{"compound": "CoCrN₂", "space_group": "I-42d", "method": "r²SCAN", "elastic constant C11 [GPa]": 242, "elastic constant C12 [GPa]": 159, "elastic constant C13 [GPa]": 172, "elastic constant C33 [GPa]": 251, "elastic constant C44 [GPa]": 82.8, "elastic constant C66 [GPa]": 68.1}
{"compound": "SbO(AsO4)", "space_group": "P212121", "system": "Mo on As's site, in the growth that favours it most", "method": "r²SCAN with HSE06 band edges", "remark": "further charges may be stable", "charge-state +1 formation energy (EF at the VB maximum) [eV]": -2.24}
{"compound": "La₂Ni₂Al", "space_group": "C2/c", "method": "r²SCAN", "unscreened Drude plasma frequency ħω_p [eV]": 2.61, "unscreened plasma energy (minimum over polarisation directions) [eV]": 2.50, "lowest plasmon energy ħω_pl [eV]": 12.33, "localised surface plasmon Q factor (−ε1/ε2) for 633 nm light": 0.10, "solar-weighted absorptance of an optically thick sample [%]": 39, "T_lum (film thickness 10 nm) [%]": 21}
{"compound": "L21 Co₂FeAl", "system": "-1% (001) biaxial strain", "method": "HISS", "mean atomic volume [Å³/atom]": 12}
{"compound": "K₂BaOs₄O₁₂", "space_group": "R-3", "method": "r²SCAN+rVV10", "compression modulus [GPa]": 96}
{"compound": "hafnium diarsenide (HfAs₂)", "space_group": "Pnma", "method": "r²SCAN with spin–orbit coupling", "remark": "The undoped crystal's own electrons and holes change the coefficient by 10 μV/K or more up to 10²⁰ per cm³ at 300 K, up to 10²⁰ at 600 K and up to 10²¹ at 900 K, and the second set's often at heavier doping and lower temperature too. Those values, of which some even have their sign reversed, hang on the overlap, and on giving electrons and holes the same relaxation time. r2SCAN can close a real gap", "conductivity-to-relaxation-time ratio (undoped, a direction, 300 K) [×10¹⁸ per Ω m s]": 60, "conductivity-to-relaxation-time ratio (undoped, a direction, 600 K) [×10¹⁸ per Ω m s]": 63, "conductivity-to-relaxation-time ratio (undoped, a direction, 900 K) [×10¹⁸ per Ω m s]": 68, "ratio of b-axis electrical conductivity to relaxation time at 300 K without doping [×10¹⁸ per Ω m s]": 54, "ratio of b-axis electrical conductivity to relaxation time at 600 K without doping [×10¹⁸ per Ω m s]": 60, "ratio of b-axis electrical conductivity to relaxation time at 900 K without doping [×10¹⁸ per Ω m s]": 70}
{"compound": "RaAg₂SiS₄", "space_group": "I222", "method": "r²SCAN", "Vzz at the Ag nucleus [×10²¹ V/m²]": -14.9, "silver electric field gradient (EFG) asymmetry parameter": 0.38, "Vzz at the Ra nucleus [×10²¹ V/m²]": -8.10, "radium electric field gradient (EFG) asymmetry parameter": 0.86, "Vzz at the Si nucleus [×10²¹ V/m²]": 0.32, "silicon electric field gradient (EFG) asymmetry parameter": 0.16}
{"compound": "MnZnFe₄O₈", "space_group": "F-43m", "system": "neutral O vacancy (next to 3 Fe and 1 Mn), 28-atom host supercell, chemical potentials taken from the elemental phases", "method": "r²SCAN", "remark": "doubtful", "formation enthalpy [eV]": 3.6}
{"compound": "WMo₃TiC₅", "space_group": "Amm2", "method": "r²SCAN", "formation energy from the elements [eV atom⁻¹]": -0.2}
{"compound": "Sc2Mn3Ir", "space_group": "C2/m", "method": "r²SCAN with spin–orbit coupling", "MAE density [MJ/m³]": 5.63, "magnetocrystalline energy [meV per magnetic atom]": 1.1, "anisotropy field Ba [T]": 51, "hardness parameter κ": 9.63, "BH_max limit [kJ/m³]": 15, "spin magnetization [T]": 0.28}
{"compound": "zinc blende gallium phosphide", "system": "Au diffusing interstitially, charge state +1", "method": "HSE06", "remark": "In earlier runs, with structures that HSE06 relaxed itself, its barrier was 0.37 eV, so r2SCAN's may not suit this or the later methods", "3D migration barrier [eV]": 0.48}
{"compound": "SnSb₃Te₆", "space_group": "Cm", "method": "r²SCAN+rVV10", "electronic density of states N(EF) with SO coupling [per eV per atom]": 0.32}
{"compound": "SrSbF₅", "space_group": "Pbcm", "system": "hole transport", "method": "HSE06 with spin–orbit coupling", "S at carrier concentration 1e+18 cm⁻³ and T = 900 K [μV/K]": 785, "S at carrier concentration 1e+19 cm⁻³ and T = 900 K [μV/K]": 586, "S at carrier concentration 1e+20 cm⁻³ and T = 900 K [μV/K]": 389, "S at carrier concentration 1e+21 cm⁻³ and T = 900 K [μV/K]": 201}
{"compound": "GdRhTe", "space_group": "F-43m", "method": "r²SCAN", "mean atomic volume [Å³/atom]": 23}
{"compound": "lithium tantalate (LiTaO₃)", "space_group": "Pnma", "system": "O vacancy, on the 4c site with fractional coordinates (0.39, 0.25, 0.69)", "method": "r²SCAN with HSE06 band edges", "remark": "further charges may be stable", "trap level Et − Ev (+1/+2) [eV]": 3.77, "trap depth Ec − Et (+1/+2) [eV]": 0.48}
{"compound": "MnFeI₄", "space_group": "P-42c", "method": "r²SCAN+U+rVV10", "Vzz at the Mn nucleus [×10²¹ V/m²]": -0.36, "manganese electric field gradient (EFG) asymmetry parameter": 0.96, "abs(CQ) for Mn [MHz]": 2.84, "highest-frequency Mn NQR line [MHz]": 0.758, "Vzz at the Fe nucleus [×10²¹ V/m²]": 19.6, "iron electric field gradient (EFG) asymmetry parameter": 0.00}
{"compound": "Rb₂PbCdCl₆", "space_group": "Fm-3m", "method": "r²SCAN+rVV10", "energy separation between the two highest valence bands [eV]": 1.21}
{"compound": "Nb₂VZn", "space_group": "P4/mmm", "method": "PET-OMat-S (machine-learned potential)", "elastic tensor component C44 [GPa]": 31.37, "Poisson's ratio νH in the Hill approximation": 0.377, "longitudinal wave velocity of the polycrystalline aggregate [km s⁻¹]": 5.081, "transverse sound velocity vt of the polycrystalline aggregate [km s⁻¹]": 2.257, "Debye temperature derived from elastic moduli [K]": 299.9}
{"compound": "NbPd14Ag", "space_group": "P4/mmm", "method": "r²SCAN", "electronic DOS at the Fermi energy [per eV per atom]": 0.82}
{"compound": "Ir2Si", "space_group": "Fm-3m", "method": "r²SCAN, from the Fermi surface", "mean intraband plasma frequency [eV]": 9.12}
{"compound": "Bi₃Ga₅O₁₂", "space_group": "Ia-3d", "system": "Si at the Ga position, Wyckoff position 24d at (0.38, 0, 0.25)", "method": "DD-RSH-CAM", "remark": "further charges may be stable", "trap level Et − Ev (0/+1) [eV]": 4.56, "trap depth Ec − Et (0/+1) [eV]": 0.59}
{"compound": "barium hexafluorohafnate (BaHfF₆)", "space_group": "Fm-3m", "method": "r²SCAN", "average Bader charge of Ba [e]": 1.79, "average Bader charge of Hf [e]": 2.92, "average Bader charge of F [e]": -0.79}
{"compound": "La₃AgSiS₇", "space_group": "P6₃", "system": "antisite La on the Ag sublattice, growth conditions giving the lowest defect formation energy", "method": "r²SCAN with HSE06 band edges", "remark": "further charges may be stable", "charge-state +2 formation energy (EF at the VB maximum) [eV]": -1.18}
{"compound": "gallium nitride (GaN)", "space_group": "P6₃/mmc", "method": "LDA", "mean atomic volume [Å³/atom]": 15, "expt.": "GaN (P63mc): volume 11.52 Å³/atom (diffraction)"}
{"compound": "C₇H₁₄ClNS₂Sn", "space_group": "P-1", "method": "r²SCAN+rVV10", "pressure derivative of the band gap [meV/GPa]": -89.9, "calculated volumetric deformation potential of the energy gap [eV]": 0.99, "calculated direct-gap volume deformation potential aV [eV]": 0.99, "bulk modulus [GPa]": 11.0}
{"compound": "YNi₃", "space_group": "R3m", "method": "r²SCAN", "maximum atomic magnetic moment μ_max [μB]": 0.63, "magnetization [T]": 0.13, "magnitude of the spin polarization at the Fermi level [%]": 56, "lowest energy among non-FM spin configurations, referenced to FM [meV per magnetic atom]": 34.5, "expt.": "YNi3 (R-3m): ordered moment 0.065 μB (for Ni, neutron diffraction), saturation moment per atom 0.03 μB (magnetic measurement)"}
{"compound": "Zn4SeS3", "space_group": "R3m", "method": "r²SCAN", "remark": "signs depend on the cell's orientation", "piezoelectric modulus e15 [C m⁻²]": -0.05, "piezoelectric modulus e22 [C m⁻²]": 0.07, "piezoelectric modulus e31 [C m⁻²]": -0.04, "piezoelectric modulus e33 [C m⁻²]": 0.12}
{"compound": "Na₄HgP₂", "space_group": "R-3m", "system": "antisite Na on the Hg sublattice", "method": "r²SCAN+rVV10 with HSE06 band edges", "remark": "further charges may be stable", "ZPL (e⁻ capture at q = 0) [eV]": 0.92, "E_rel (e⁻ capture at q = 0) [eV]": 0.29, "mean phonon energy ħω for electron capture at q = 0 [meV]": 27, "lower-bound Huang-Rhys factor for capture of an electron by the defect with charge 0": 10.8, "classical energy barrier to non-radiative electron capture by the defect in charge state 0 [eV]": 0.35, "emission peak energy for radiative electron capture in charge state 0 [eV]": 0.63}
{"compound": "C₁₉H₁₁BrN₂O₃", "space_group": "P-1", "method": "r²SCAN+rVV10", "average Bader charge of C [e]": 0.24, "average Bader charge of H [e]": 0.16, "average Bader charge of O [e]": -1.20, "average Bader charge of N [e]": -1.34, "average Bader charge of Br [e]": -0.11}
{"compound": "Cu₁₀In₇", "space_group": "C2/m", "method": "r²SCAN", "mean atomic volume [Å³/atom]": 16}
{"compound": "Ti₂NbMn₃", "space_group": "P4/mmm", "system": "[001] axis strained uniaxially by -2.25%", "method": "MS-B86bl", "reflectance at 589 nm [%]": 56.84, "optical constant n at 589 nm": 5.120, "extinction coefficient at 589 nm": 3.162, "optical constant n at 193 nm": 0.729, "extinction coefficient at 193 nm": 2.624}
{"compound": "(010) Ho(TeO₃)Cl surface", "space_group": "Pnma", "system": "O-terminated, with HoTeOCl beneath, from the bulk band edges", "method": "r²SCAN", "remark": "4f levels left out", "surface electron affinity [eV]": 3.2}